First-principles data

Sm2PdO4 (space group #64) / HSE06 (remark: 4f levels left out) / computed band-gap energy: 1.7 eV
VHf2NbC4 (space group Cmmm) / HSE12s / computed band-gap energy: 0.0 eV
ordered Sn0.4Ge0.6S0.4Te0.6 (space group #8), +1% uniaxial deformation along [100], cell otherwise fixed / HSE06 / computed band-gap energy: 0.8 eV
FrLiTe (space group #129) / HSE06 / computed band-gap energy: 2.7 eV
n = 3 Ruddlesden–Popper Sr4Ti3O10 / HSE06 / computed band-gap energy: 3.4 eV; vs expt.: Sr4Ti3O10 (I4/mmm): band gap 3.39 eV (film, 49.3 nm, in the basal plane, ellipsometry and reflectivity)
Ga4NSb3 (space group P3m1) / GGA-PBEsol / computed band-gap energy: 0.0 eV
orthorhombic perovskite KNbO3 / r2SCAN+rVV10 / computed band-gap energy: 2.4 eV
Ag2Al2STeSe2 (space group C2), +0.5% biaxial strain in the (001) plane / B1WC / computed band-gap energy: 2.2 eV
Mg2AlSbO6 (space group #146) / HSE06 / computed band-gap energy: 5.2 eV
Re9C (space group #187) / r²SCAN / computed band-gap energy: 0.0 eV
cubic K2ReBr6 / HSE06 / computed band-gap energy: 2.5 eV
Ba2Mg6PbSi2 (space group #8) / HSE06 / computed band-gap energy: 0.0 eV
AlSCl (space group R3m) / HSE06+D3 / computed band-gap energy: 4.9 eV
ScNi2Si2 (space group Fmmm) / LDA / computed band-gap energy: 0.0 eV
ordered CrSeI0.5Br0.5 (space group #25) / HSE06 / computed band-gap energy: 1.0 eV
ordered K0.5Li1.5Si2O5 (space group #12) / HSE06 / computed band-gap energy: 6.2 eV
PdAl3 (space group P21/m) / r²SCAN / computed band-gap energy: 0.0 eV
GeSi (space group Pmma) / HSE06 / computed band-gap energy: 0.9 eV; vs expt.: Si0.5Ge0.5 (alloy, amorphous): optical gap 1.43 eV (film, hydrogenated a-Si,Ge:H, about 50 at.% Ge, magnetron sputtered, Tauc plot)
Li2W2O7 (space group #2) / DD-r2SCANH with spin-orbit coupling / computed band-gap energy: 6.5 eV; vs expt.: band gap 4.03 eV (powder, UV-Vis diffuse reflectance)
Cu2Fe3P6TeO24 (space group #1) / HSE06 / computed band-gap energy: 0.2 eV
IrNb3Mo2Te8 (space group #1) / r2SCAN+rVV10 / computed band-gap energy: 0.0 eV
Tl3Ce3NpS8 (space group #166) / HSE06 / computed band-gap energy: 1.9 eV
BeZnGe2As4 (space group #82), +1% uniaxial deformation along [110], cell otherwise fixed / r2SCAN-L / computed band-gap energy: 0.7 eV
C14H11N3S2 (space group #2) / HSE06 / computed band-gap energy: 1.7 eV
BeMn2O3 (space group #44) / HSE06 (remark: not the ground state) / computed band-gap energy: 1.7 eV
CdSnO3 (space group #12) / r2SCANh+SOC / computed band-gap energy: 2.2 eV; vs expt.: CdSnO3 (perovskite): band gap 3.0 eV
SrLu2O4 (space group #62) / r²SCAN / computed band-gap energy: 4.1 eV
ordered TiS2Br1.5Cl0.5 (space group #1), with the lattice vectors of Hf2S4Br3Cl / r2SCAN+D3(BJ) / computed band-gap energy: 1.0 eV
LiAg2NpSe4 (space group #10) / HSE06 / computed band-gap energy: 0.0 eV
Rb2SnSi3O9 (space group #176) / HSE06 / computed band-gap energy: 5.9 eV
Cu5Ga (space group #65), +2% equibiaxial strain in (001) / HSEsol / computed band-gap energy: 0.0 eV
Hf2CoAs (space group #11) / r²SCAN / computed band-gap energy: 0.0 eV